Calculated properties

When NbPt<sub>2</sub>Se<sub>6</sub> (space group C2/m, monoclinic) is calculated with r2SCAN+rVV10 (remark: doubtful: it includes the strain energy of another functional's geometry), the energy of formation is -0.50 eV/atom.
We ran DFT-PBEsol on CsAgF5 (space group P21) and found that its density is 4.14 g/cm³ and its states at Fermi level is 0.20 per eV per atom.
We ran DFT-r2SCAN on KTaO3 (space group Pm-3m) (-2.4% biaxial strain in the (001) plane) and found that its theoretical smallest direct gap is 3.264 eV. When unstrained KTaO3 (Pm-3m) is measured, the smallest direct gap is 4.15 eV (295 K, spectroscopic ellipsometry).
When ε-VO(PO4) (space group Cc) is calculated with DFT-r2SCAN, the electronic permittivity is 4.25, the lowest optical vibration at Γ is 107 cm⁻¹, the highest vibration at Γ, with the longitudinal shift is 1203 cm⁻¹ and the mean frequency of the polar vibrations is 347 cm⁻¹.
When Mg<sub>2</sub>Ti<sub>4</sub>C<sub>3</sub>O<sub>3</sub> (space group P-3m1, trigonal) is calculated with DFT-r2SCAN, the phonon-limited resistivity at 300 K along the best direction is 19.99 μΩ cm, the ratio of the highest to the lowest resistivity by direction is 923.76, the phonon-limited resistivity at 77 K by Ziman's formula in r2SCAN is 1.52 μΩ cm, the rise of the phonon-limited resistivity with temperature at 300 K in r2SCAN is 0.49 % per K, the Drude lifetime of the electrons at 300 K in r2SCAN is 17.9 fs and the plasma energy in r2SCAN is 3.02 eV.
We ran DFT-r2SCAN on Ba2ReO4 (space group I4/mmm) and found that its density is 8.00 g/cm³, its energy above competing phases is 36 meV/atom and its cohesive energy is 5.78 eV/atom.
We ran DFT-PBEsol on NbAu<sub>7</sub> (space group Im-3m, cubic) and found that its volume is 17.1 Å³/atom.
We ran DFT (LDA) on MgCdZn<sub>2</sub>O<sub>4</sub> (space group Pmm2, orthorhombic) (under biaxial strain of -3% in the (100) plane) and found that its lowest optical phonon at the zone centre (negative if imaginary) is 69.96 cm⁻¹.
We ran r2SCAN+U on Cr2O2(TeO3) (space group Ama2) and found that its largest atomic moment is 2.44 μB, its magnetisation is 0.00 T and its lead of parallel spins over the best other order is -1 meV per magnetic atom.
We ran r2SCAN+U on CoFe8Ga3O16 (space group P1) and found that its largest atomic moment is 3.98 μB, its magnetisation is 0.00 T and its lead of parallel spins over the best other order is -37 meV per magnetic atom.
We ran r2SCAN+rVV10 on ScInTe2 (space group R-3m) and found that its density is 5.72 g/cm³, its energy above competing phases is 21 meV/atom, its cohesive energy is 3.96 eV/atom and its states at Fermi level is 0.13 per eV per atom.
When Ba<sub>3</sub>Sr<sub>2</sub>In<sub>5</sub>Bi (space group P-6m2, hexagonal) is calculated with DFT-r2SCAN, the density is 5.82 g/cm³, the cohesive energy is 2.84 eV/atom and the states at Fermi level is 0.12 per eV per atom.
We ran r2SCAN+U+rVV10 on Mg<sub>5</sub>Ni<sub>2</sub>O<sub>6</sub>(OH)<sub>2</sub> (space group I4/mmm, tetragonal) and found that its net moment is 0.00 μB/atom.
We ran DFT-PBE on RhSeI (space group P63mc) and found that its volume is 27.7 Å³/atom.
We ran SevenNet-0 (machine-learned potential) on BaSrIrO<sub>4</sub> (space group I4mm, tetragonal) and found that its shear modulus (Hill average) is 36.69 GPa, its Young's modulus (Hill average) is 98.91 GPa, its elastic constant C11 is 146.7 GPa, its elastic constant C12 is 89.64 GPa, its elastic constant C13 is 78.86 GPa and its elastic constant C33 is 192.5 GPa.
We ran DFT (LDA) on a sheet of C (parallel-stacked bilayer, C on top of C) and found that its binding energy of the two layers is 0.088 J/m².
When Zr<sub>2</sub>TaC<sub>2</sub>N (space group P-3m1, trigonal) is calculated with SevenNet-l3i5 (machine-learned potential), the shear modulus (Hill average) is 131.7 GPa, the Young's modulus (Hill average) is 336.7 GPa, the elastic constant C11 is 422.6 GPa, the elastic constant C12 is 167.1 GPa, the elastic constant C13 is 173.2 GPa and the elastic constant C33 is 403.9 GPa.
We ran PET-MAD-S 1.6 (machine-learned potential) on Mo (space group Im-3m, cubic) (+3% uniaxial strain parallel to [111]) and found that its volume is 16.0 Å³/atom. Experimentally, unstrained Mo (Im-3m) has a volume of 15.58 Å³/atom (diffraction).
We ran DFT-r2SCAN on Sr<sub>2</sub>ZnWO<sub>6</sub> (space group C2/m, monoclinic) and found that its theoretical band gap is 3.39 eV.
When Sn2Si2CGe3 (space group Amm2) is calculated with DFT-PBEsol, the density of states within about 0.2 eV of the Fermi level is 0.202 states/eV per atom.
We ran DFT-PBEsol on NaCuO (space group I4/mmm) (+2% biaxial strain in the (001) plane) and found that its mean electron mass is 0.58 m_e.
We ran DFT-r2SCAN on VMoCSi (space group P3m1, trigonal) and found that its density of states within about 0.2 eV of the Fermi level is 0.701 states/eV per atom, its mean Fermi velocity is 2.617 10⁵ m/s, its Drude plasma energy (mean over directions) is 3.721 eV, its Drude plasma energy (in the basal plane) is 3.845 eV, its Drude plasma energy (along c) is 3.461 eV and its resistivity times mean free path, ρλ (mean over directions) is 11.73 10⁻¹⁶ Ω m².
We ran DFT-HSE06 on NdZnAsO (space group P4/nmm, tetragonal) (remark: 4f levels left out) and found that its theoretical band gap is 1.50 eV. Experiment gives it an optical gap of 1.9 eV (roughly, at an unstated temperature, by optical measurement).
We ran DFT-PBEsol on BaHoCo2O6 (space group R3) (remark: 4f moments left out) and found that its largest atomic moment is 1.45 μB, its magnetisation is 0.40 T, its size of the spin polarisation at Fermi level is 76 % and its lead of parallel spins over the best other order is 18 meV per magnetic atom.